First-principles data

At the DFT-r2SCAN level, Ca2Mg3Ni2 (C2/m) shows an electric field gradient (EFG) V_zz at calcium nuclei of -1.91 ×10²¹ V/m², an EFG asymmetry parameter η at the Ca site of 0.49, a magnitude of the Ca quadrupole coupling constant of 1.88 MHz, a highest zero-field quadrupole resonance frequency of the Ca nuclei of 0.394 MHz, an electric field gradient (EFG) V_zz at nickel nuclei of -2.46 ×10²¹ V/m² and an EFG asymmetry parameter η at the Ni site of 0.47.
At the DFT-r2SCAN level, tetragonal Ti₄Pd (#139) shows a misfit strain for the best symmetry-preserving match to diamond(001) of 12.4 %, a minimum matching area A_min on diamond(001) for a misfit tolerance of 2% of 51 Å², a misfit strain for the best simple symmetry-preserving match to diamond(001) of 12.4 % and a lattice-mismatch strain for the best simple fit to a diamond(001) substrate of 12.4 %.
At the DFT-r2SCAN level, Y3Ag2In3 (P-62m) (remark: metallic, and in good metals electrons carry most of the heat) shows a ratio of bulk modulus to shear modulus of 2.16, a v_l of 3.99 km s⁻¹, a transverse sound velocity of 2.13 km s⁻¹, a mean sound speed of 2.38 km s⁻¹, a Debye characteristic temperature of 244 K and a minimum phonon thermal conductivity of 0.54 W/mK.
At the Boltzmann equation in PET-MAD, on a structure that the potential relaxed and DFT didn't level, orthorhombic SrCa₂CdO₄ (#65) (temperature: 300) shows an off-diagonal share of the lattice thermal conductivity at 300 K in an MLIP-based BTE calculation of 5.25 %, a Γ_4ph/Γ_total of heat-carrying modes (300 K, BTE, ML potential) of 12.8 %, a phonon mean free path at 50% cumulative lattice thermal conductivity at 300 K (BTE, machine-learning potential) of 28.1 nm, a MLIP lattice thermal conductivity in the a direction at 300 K from the phonon BTE of 6.39 W/mK, a phononic thermal conductivity κ_ph parallel to the crystallographic b axis at 300 K from the BTE with a machine learning potential (MLP) of 6.39 W/mK and a c-axis κ_lat at 300 K from Boltzmann transport with a machine-learned force field of 7.71 W/mK.
At the DFT-r2SCAN level, TaSb3O8 (P1) shows a hole effective mass at 2° from the b axis of 2.6 m0 and a hole effective mass at 2 degrees from the direction perpendicular to the bc plane of 9.5 m0.
According to DFT-r2SCAN, Zr2Ni2AlSb (I-42d) has a V/N of 18 Å3/atom.
According to r2SCAN+rVV10, Sc5CuIn3 (P63/mcm) has a formation energy from the elements of -0.4 eV per atom.
At the DFT-HSE06 level, cubic MnGa₄ (#229) ((111)-plane biaxial strain: +2%) shows a calculated band gap E_g of 0.0 eV. Experimentally, unstrained MnGa4 (Im-3m) has a band gap of 0 eV (a metal, no gap).
According to SG4, tetragonal Al₄PAs₂Sb(100) surface (#121) (5.7-Å-thick slab) has an E_vac − E_VBM of 5.2 eV.
According to GAM, tetragonal Rb₄SSe (#123) ((001)-plane biaxial strain: -0.5%) has a lowest zone-centre optic mode frequency (negative when imaginary) of 51.12 cm^-1, an ε_∞ (isotropic average) of 3.276, a polarization-averaged long-wavelength refractive index of 1.810 and a birefringence Δn (n_e − n_o) of 0.001.
According to r2SCAN+rVV10, trigonal zirconium diselenide (0001)/rhombohedral MgPSe₃ (0001) has a work of separation (WoS) of 0.305 J/m^2, a minimum distance across the interface d_min of 3.81 angstrom and an interface dipole of 0.138 eV.
At the r2SCAN+rVV10 shifted to the HSE06 gap level, triclinic C₁₄H₁₂F₁₂I₂N₂ (#2) shows a direct absorption edge (α = 1 μm⁻¹) of 5.15 eV, a calculated absorption onset relative to the band gap of 0.03 eV, a direct absorption edge (α = 10 μm⁻¹) of 6.39 eV, a direct contribution to the absorption coefficient at 589 nm of 0.00 per μm and a maximum theoretical PV efficiency for a 0.5-micrometer-thick absorber (direct absorption only) of 0.0 %.